DFT results

HoFeO3 (Pnma) by HSE06 hybrid DFT (remark: 4f levels left out) => calculated E_gap 3.65 eV; vs measured: band gap 2.07 eV (orthorhombic GdFeO3-type perovskite, powder, 300 K, UV-Vis-NIR absorption)
NbSn3SSe7 (P3m1) by HSE06+D3(BJ) => calculated E_gap 0.00 eV
Hg4STeSe2 (Cm) by r2SCAN+SOC => calculated E_gap 0.00 eV
barium calcium nickel fluoride BaCaNiF7 (P21/c) by r2SCAN+U => calculated E_gap 1.49 eV
Ti-Pt compound Ti5Pt3 (Im-3m) by r2SCAN meta-GGA => calculated E_gap 0.00 eV
magnesium phosphide Mg3P2 (P42/nmc) by HSE06 hybrid DFT => calculated E_gap 2.11 eV; vs measured: Mg3P2 (Ia-3): band gap 1.6 eV (approximate value)
titanium copper phosphide TiCu2P2 (P-3m1) by HSE06 hybrid DFT => calculated E_gap 0.00 eV
GaAl3N4 (P-4m2) by HSE06 hybrid DFT => calculated E_gap 4.48 eV; vs measured: Al0.75Ga0.25N (alloy, wurtzite, P63mc): band gap 5.25 eV (film, 300 K, deep-UV photoluminescence)